We ran r2SCAN on the point defect Cu$_{\mathrm{Mg}}$ (site 2 of 2) in Cd$_3$Mg$_2$S$_8$Zn$_3$ [Pm] (1/4 substitution) and found that its ΔE$_{sub}$ is 3.5 eV.
We ran r2SCAN+rVV10 on As$_4$Sn$_2$Sr$_3$ [C2/c] and found that its main component V$_{zz}$ of the EFG tensor at Sn is -11.4 ×10²¹ V/m² and its EFG asymmetry parameter η at the Sn site is 0.47.
We ran r2SCAN + spin-orbit coupling on holes in Ba3Lu2O6 [I4/mmm] and found that its thermopower at 900 K for a doping level of 1e+18 cm⁻³ is 802 μV/K, its thermopower at 900 K for a doping level of 1e+19 cm⁻³ is 604 μV/K, its thermopower at 900 K for a doping level of 1e+20 cm⁻³ is 406 μV/K and its thermopower at 900 K for a doping level of 1e+21 cm⁻³ is 213 μV/K.
We ran r2SCAN+U shifted to the HSE06 gap on FeAlF5 [Immm] and found that its energy at which direct absorption first reaches 1 per micrometre is 7.15 eV, its calculated excess of the optical onset over the energy gap is 2.53 eV, its energy at which direct absorption first reaches 10 per micrometre is 8.39 eV, its direct absorption coefficient at 589 nm is 0.00 per μm and its ideal solar cell efficiency for a 0.5 μm thick absorber with direct absorption only is 0.0 %.
We ran r2SCAN on CGe$_2$Si [Pmm2] ((001) plane strained biaxially by +3%) (remark: doubtful: the k-mesh, or the interpolation on it, may be too coarse) and found that its strain-induced change in total energy is 17.75 meV/atom and its half-trace of the in-plane stress tensor (compression negative) is 5.228 GPa.
When GaIrRuTa [I$\bar{4}$m2] is calculated with r2SCAN, the reflectance at 450 nm is 53 %, the reflectance at 550 nm is 49 %, the reflectance at 633 nm is 49 % and the reflectance at 650 nm is 49 %.
When MgMo3Te4 [P-1] is calculated with r2SCAN, the shear modulus μ is 27 GPa and the Young's modulus is 68 GPa.
When the point defect Zr$_{\mathrm{Y}}$ in CFN$_2$Y [P2$_1$/m] is calculated with r2SCAN with HSE06 band edges, the (1+/0) charge transition level above the VBM is 3.25 eV, the (1+/0) charge transition level below the CBM is 1.30 eV, the (0/1-) charge transition level above the VBM is 4.41 eV and the (0/1-) charge transition level below the CBM is 0.15 eV.
When manganese aluminum boride MAB phase ((001) plane strained biaxially by -1.2%) is calculated with r2SCAN, the N(E) within ~0.2 eV of E$_F$ is 0.349 states/eV per atom, the near-E$_F$ spin polarization is 69.33 %, the maximum local spin moment is 0.520 Bohr magnetons, the strain-induced change in total energy is 4.805 meV/atom and the half-trace of the in-plane stress tensor (compression negative) is -7.079 GPa. In experiments on unstrained Mn2AlB2 (Cmmm), the ordered moment is 0.71 μB (for Mn, 1.6 K, neutron powder diffraction).
When BrCa$_2$H$_3$ [P$\bar{3}$m1] is calculated with r2SCAN, the hull distance is 14 meV/atom, the cohesive energy E$_c$ is 3.17 eV/atom and the density is 3.01 g/cm3.
We ran r2SCAN on Ga$_2$Ni$_9$Sb [P4/mmm] and found that its magnitude of C$_Q$(Sb) is 63.6 MHz and its highest nuclear quadrupole resonance frequency of antimony is 19.1 MHz.
When B$_4$HfRu [Cmmm] is calculated with r2SCAN, the main component V$_{zz}$ of the EFG tensor at Hf is 4.48 ×10²¹ V/m², the EFG asymmetry parameter η at the Hf site is 0.67, the magnitude of C$_Q$(Hf) is 365 MHz, the highest nuclear quadrupole resonance frequency of hafnium is 74.5 MHz, the main component V$_{zz}$ of the EFG tensor at Ru is 0.88 ×10²¹ V/m² and the EFG asymmetry parameter η at the Ru site is 0.61.